{"compound": "monoclinic ZnC2O4N4H6", "space_group": "Pc", "method": "r2SCAN+rVV10", "remark": "without LO-TO splitting", "maximum zone-center phonon frequency (no LO-TO splitting) [1/cm]": 3479}
{"compound": "NdZnIn", "space_group": "P63/mmc", "method": "r2SCAN, with independent particles", "extinction coefficient κ of the film at a wavelength of 193 nm": 2.17, "n_film(193 nm)": 0.75, "film thickness required to reach an optical density of 3 at 193 nm [nm]": 53}
{"compound": "orthorhombic BaSrZnTe3", "space_group": "Pnma", "method": "r2SCAN+rVV10", "energy above the convex hull [meV atom⁻¹]": 41, "crystal binding energy relative to isolated atoms [eV per atom]": 3.75, "mass per unit volume [g cm⁻³]": 5.46, "formation energy per atom including spin-orbit coupling [eV per atom]": -1.514}
{"compound": "alpha-USi2", "experiment": "formation enthalpy -131 kJ/mol (direct-reaction calorimetry)", "method": "DFT (r2SCAN)", "heat of formation [eV per atom]": -0.42}
{"compound": "monoclinic PdSO3", "space_group": "P2_1/m", "system": "at 600 K", "method": "r2SCAN+rVV10", "isochoric heat capacity per unit volume [MJ/(m³ K)]": 2.61}
{"compound": "tetragonal BaPdSn3", "space_group": "I4mm", "method": "DFT (r2SCAN)", "near-Fermi-level density of states (DOS, window half-width ≈ 0.2 eV) [states/eV per atom]": 0.333}
{"compound": "hexagonal GaN(11-20) on a FeS2(100) substrate", "method": "r2SCAN+rVV10", "work of separation [J/m2]": 2.32, "shortest interfacial contact distance [Å]": 2.20, "interface dipole Δ [eV]": 0.14}
{"compound": "hexagonal Ba3CaTiWO9", "space_group": "P6_3mc", "method": "hybrid DFT (HSE06)", "heat of formation [eV per atom]": -2.96}
{"compound": "CaMgIn4S8", "space_group": "R3m", "method": "HSE06 + SOC", "intrinsic thermopower at 900 K [uV/K]": -765}
{"compound": "cubic Sr2MgPtO6", "space_group": "Fm-3m", "method": "DFT (r2SCAN)", "Im ε_inter at ħω = 3 eV": 0.18, "Im ε_inter at ħω = 5 eV": 3.3}
{"compound": "rhombohedral MnZnSn2O6", "space_group": "R3", "method": "DFT-PBEsol", "bulk modulus B0 [GPa]": 157}
{"compound": "γ-Zn3(PO4)2", "space_group": "P21/c", "experiment": "Zn3(PO4)2 (monoclinic): density 4 g/cm³ (288 K)", "method": "DFT (r2SCAN)", "mass per unit volume [g cm⁻³]": 4.02, "formation energy with respect to competing phases [meV atom⁻¹]": -15, "crystal binding energy relative to isolated atoms [eV per atom]": 4.74}
{"compound": "monoclinic V2Te9", "space_group": "C2/c", "method": "r2SCAN+rVV10", "V phonon band center [1/cm]": 226, "Te phonon band center [1/cm]": 97}
{"compound": "orthorhombic MgNiRuGa", "space_group": "Pmmm", "method": "DFT (r2SCAN)", "Im ε_inter at ħω = 3 eV": 9.1, "Im ε_inter at ħω = 5 eV": 10}
{"compound": "orthorhombic TiMo3", "space_group": "Immm", "method": "EAM (force field)", "mean atomic volume [Å^3/atom]": 16.0}
{"compound": "Ca2MnGaS5", "space_group": "Cmc21", "system": "at 300 K", "method": "DFT (r2SCAN)", "κL ∥ a (within one 100 nm grain) [W/m·K]": 3.9, "κL ∥ b (within one 100 nm grain) [W/m·K]": 0.98, "lattice contribution to the thermal conductivity along c within one grain of size 100 nm [W/m·K]": 1.1}
{"compound": "AgScP2Se6", "space_group": "P-31c", "method": "r2SCAN+rVV10", "C11 [GPa]": 77.8, "C12 [GPa]": 34.4, "C13 [GPa]": 10.3, "C33 [GPa]": 29.8, "C44 [GPa]": 10.6, "C15 [GPa]": -3.5}
{"compound": "orthorhombic TlMgBr3", "space_group": "Pnma", "method": "r2SCAN+rVV10", "heat of formation [eV per atom]": -1.42}
{"compound": "monoclinic Sc2AlIn3Se6", "space_group": "Cm", "method": "DFT (r2SCAN)", "Poisson's ratio from the Hill-averaged bulk and shear moduli": 0.234, "longitudinal sound speed in the polycrystalline material [km s⁻¹]": 2.745, "vt (polycrystal) [km s⁻¹]": 1.617, "θD from the mean sound velocity [K]": 179.1}
{"compound": "CaYRh4Sn2", "space_group": "P-6m2", "method": "DFT (r2SCAN)", "computed energy gap [eV]": 0.00}
{"compound": "Ruddlesden–Popper Sr4Ti3O10", "method": "DFT (r2SCAN)", "shear modulus μ [GPa]": 99, "elastic modulus (E) [GPa]": 247}
{"compound": "InSiS3", "space_group": "C2/m", "system": "interstitial H, in the growth that favours it most", "method": "r2SCAN+rVV10 with HSE06 band edges", "remark": "further charges may be stable", "formation energy for EF in the middle of the band gap [eV]": 1.24}
{"compound": "Pd5Ni7", "system": "(100) film, about 12 Å thick ({10-12} on the underlying hexagonal axes), with Fe for the outermost Pd", "method": "DFT (r2SCAN)", "total magnetic moment per atom [Bohr magnetons per atom]": 0.85}
{"compound": "tetragonal TaW2Mo", "space_group": "P4mm", "system": "(110) surface plane, 4.5 Å film", "method": "hybrid DFT (HSE06)", "computed energy gap [eV]": 0.00}